First-principles data

## Ti6NiN3 (P2_1/m)
r²SCAN results
average volume per atom: 12.0 Å³ per atom

## PuCa2Br6 (R-3)
r2SCAN+rVV10 results
average volume per atom: 35.3 Å³ per atom

## C20H12N2O8 (P-1)
r2SCAN+rVV10 results
average volume per atom: 9.8 Å³ per atom
observed: volume = 10.38 Å³/atom (296 K, diffraction)

## Sb2O5 (C2/c)
HSEsol results
average volume per atom: 11.2 Å³ per atom
observed: volume = 11.37 Å³/atom (diffraction)

## SnMg2ScC (P4/mmm)
r²SCAN results
average volume per atom: 17.8 Å³ per atom

## CoRuVSi3 (R3m), (0001) plane strained biaxially by +1%
HSE06 results
average volume per atom: 14.0 Å³ per atom

## Sr5AgIn4 (P4/mmm)
r²SCAN results
average volume per atom: 32.7 Å³ per atom

## ordered InSn0.5Ge0.5Te2 (P2/m)
PET-OMat-S (machine-learned potential) results
average volume per atom: 30.5 Å³ per atom

## GaV3N (Cmcm)
r²SCAN results
average volume per atom: 11.8 Å³ per atom

## BaSrTi2O6 (C2/c)
HSE06 results
average volume per atom: 16.7 Å³ per atom

## ordered Rb0.5K0.5Au2P (I-4)
r²SCAN results
average volume per atom: 31.4 Å³ per atom

## MgRaAsH (P3m1)
PET-MAD-S 1.6 (machine-learned potential) results
average volume per atom: 24.5 Å³ per atom

## Cu3Sr2O5 (Cmmm), (010) plane strained biaxially by -2%
r²SCAN results
average volume per atom: 12.8 Å³ per atom

## B2PN (R3m)
PBEsol results
average volume per atom: 8.7 Å³ per atom

## Al2Ba3Ge3 (Cmcm)
r²SCAN results
average volume per atom: 29.0 Å³ per atom

## GaHf2C (R-3m)
HISS results
average volume per atom: 16.1 Å³ per atom